Computed values

GaIn2P3 (space group P3m1)
functional: PET-OMAD-S (machine-learned potential)
entropy at 298.15 K: 185.76 J/(mol K)

rock-salt ZrN (space group Fm-3m)
functional: PBEsol, harmonic
ratio of the lowest phonon gap's upper edge to its lower (1 if there is no gap) by PBEsol: 1.87
zero-point energy by PBEsol: 62.9 meV per atom
vibrational entropy at 298 K by PBEsol: 37.8 J/(mol K)
measured: standard entropy 38.9 J/(mol K) (298 K)

AgTlY₂ (space group Fm3̄m)
functional: PET-OMAD-S (machine-learned potential)
mean linear thermal expansion coefficient at 300 K: 16.35 10⁻⁶/K
mean Grüneisen parameter at 300 K: 1.903
heat capacity at constant pressure at 300 K: 100.68 J/(mol K)
entropy at 298.15 K: 194.20 J/(mol K)

BaOs₂Sb₂ (space group I4/mmm), element: Sb
functional: r2SCAN+rVV10, harmonic
ratio of the lowest phonon gap's upper edge to its lower (1 if there is no gap) by r2SCAN: 1.25
zero-point energy by r2SCAN: 24.3 meV per atom
vibrational entropy at 298 K by r2SCAN: 205.0 J/(mol K)
mean frequency of Sb's vibrations by r2SCAN: 165 cm⁻¹
mean force constant of Sb by r2SCAN: 225 N/m
root-mean-square displacement of Sb along one axis at 0 K by r2SCAN: 0.0349 Å

Bi2Ni5O12 (space group C2/m), temperature: 300
functional: PET-OMat, anharmonic (SCPH), at 300 K (on a structure that the potential relaxed and DFT didn't)
volume at 300 K by SCPH in a learned potential: 11.75 Å³ per atom
vibrational entropy at 300 K by SCPH in a learned potential: 380 J/(mol K)

K2Sn2O3 (space group I213)
functional: self-consistent phonons (a learned potential corrected by r2SCAN, on DFT's structure as the potential relaxed it when warm)
temperature from which it is stable by SCPH in a potential corrected to r2SCAN: 0.0 K
static frequency of the softest mode that doubles the cell at 300 K by SCPH in a potential corrected to r2SCAN: 41 cm⁻¹
static frequency of the lowest optical mode at Γ at 300 K by SCPH in a potential corrected to r2SCAN: 77 cm⁻¹
static frequency of the lowest optical mode at Γ, if it's polar, at 300 K by SCPH in a potential corrected to r2SCAN: 77 cm⁻¹
lowest static frequency in the superlattice at 300 K by SCPH in a potential corrected to r2SCAN: 35 cm⁻¹
vibrational entropy at 300 K by SCPH in a potential corrected to r2SCAN: 217.7 J/(mol K)

Ba₂O₆PbZr (space group P4/nbm)
functional: a learned potential, harmonic, on a structure that the potential relaxed and DFT didn't
ratio of the lowest phonon gap's upper edge to its lower (1 if there is no gap) by a learned potential: 1.1
zero-point energy by a learned potential: 50.7 meV per atom
vibrational entropy at 298 K by a learned potential: 260 J/(mol K)

ScReSi (space group P-62m)
functional: a learned potential, harmonic, at constant volume, on a structure that the potential relaxed and DFT didn't
harmonic heat capacity at 298 K by a learned potential: 66.0 J/(mol K)